Simulation summary

crystal & symmetry & case & method & volume per atom [Å^3/atom] & expt. \\
\hline
TaCu4Zn5 & P4/mmm & - & r²SCAN & 13.1 & - \\
Ga$_2$RuCoLa & No. 119 & - & r²SCAN & 18.2 & - \\
vacancy-ordered double perovskite HfCs$_2$Br$_6$ & No. 225 & - & r2SCAN+rVV10 & 34.6 & - \\
ZnMg$_4$O$_5$ & No. 71 & at 8 GPa & r²SCAN & 9.0 & - \\
Ni$_2$SrGe & No. 194 & - & r²SCAN & 19.0 & - \\
InTlTe$_2$ & No. 119 & - & PBEsol & 33.8 & InTlTe2 (I4/mcm): volume = 32.28 Å³/atom (diffraction) \\
Pu2C3-type Y$_2$C$_3$ & - & at 16 GPa & r²SCAN & 12.6 & - \\
delafossite CuScO$_2$ & No. 166 & - & SevenNet-0 (machine-learned potential) & 13.0 & volume = 12.75 Å³/atom (diffraction) \\